Q: What does r2SCAN+rVV10 give for C4H13N3NiO6V2 (space group P-1)?
A: The bulk modulus is 19 GPa.

Task: estimate the PBEsol result for HfRhSi (space group P-62m).
Answer: bulk modulus 207 GPa

Q: What does r2SCAN+U give for Lu2Co(SO4)2(TeO3)2 (space group P-1)?
A: The bulk modulus is 45 GPa.

Q: What does r2SCAN give for CdIr2Se4 (space group Fd-3m)?
A: The bulk modulus is 100 GPa.

Q: What does PBEsol give for ordered Cs0.5Rb0.5VN2 (space group F-43m)?
A: The bulk modulus is 112 GPa.

Task: estimate the r2SCAN+U result for Y3WO7 (space group C2221).
Answer: bulk modulus 163 GPa

Task: estimate the r2SCAN+U result for SnNbMoO6 (space group P42nm).
Answer: bulk modulus 214 GPa

Q: What does PET-OMAD-S (machine-learned potential) give for TaTiN2 (space group P321)?
A: The bulk modulus is 269 GPa.

Task: estimate the r2SCAN result for BaPtAl3 (space group I4mm).
Answer: bulk modulus 74 GPa

Task: estimate the MACE-MPA-0 (machine-learned potential) result for BaPdO3 (space group C2/m).
Answer: bulk modulus 64 GPa

Task: estimate the r2SCAN result for Sr2Ag3In6 (space group P-62m).
Answer: bulk modulus 50 GPa

Q: What does PBEsol give for KAuSe2O8 (space group P-1)?
A: The bulk modulus is 11 GPa.

Q: What does r2SCAN give for Heusler Co2MnSi (space group Fm-3m)?
A: The bulk modulus is 238 GPa.

Q: What does PBEsol give for CsBaSb (space group P4/nmm)?
A: The bulk modulus is 13 GPa.

Task: estimate the r2SCAN result for Sr3Zn4Ga2 (space group C2/m).
Answer: bulk modulus 43 GPa

Task: estimate the r2SCAN result for Ta3MoCo2 (space group Fmm2).
Answer: bulk modulus 247 GPa

Q: What does PBEsol give for BaRh3Cu2 (space group P6/mmm)?
A: The bulk modulus is 138 GPa.

Task: estimate the r2SCAN+rVV10 result for C10H14ClMnN5O5 (space group P-1).
Answer: bulk modulus 23 GPa

Task: estimate the r2SCAN result for CsTbS2 (space group P63/mmc).
Answer: bulk modulus 45 GPa

Q: What does r2SCAN+rVV10 give for SrCaMgSbAs (space group Cmc21)?
A: The bulk modulus is 43 GPa.

In experiments on CaB6 (Pm-3m), the bulk modulus is 170 GPa (powder, synchrotron XRD in a diamond anvil cell at room temperature).
Q: What does B3LYP give for CaB6 (space group Pm-3m)?
A: The bulk modulus is 152 GPa.

Q: What does PET-OMAD-S (machine-learned potential) give for ordered In0.8Ga0.2P0.4As0.6 (space group Cm)?
A: The bulk modulus is 59 GPa.

Q: What does r2SCAN give for NpMn2 (space group Fd-3m)?
A: The bulk modulus is 67 GPa.

Q: What does r2SCAN give for Y8Si5As (space group I-4)?
A: The bulk modulus is 74 GPa.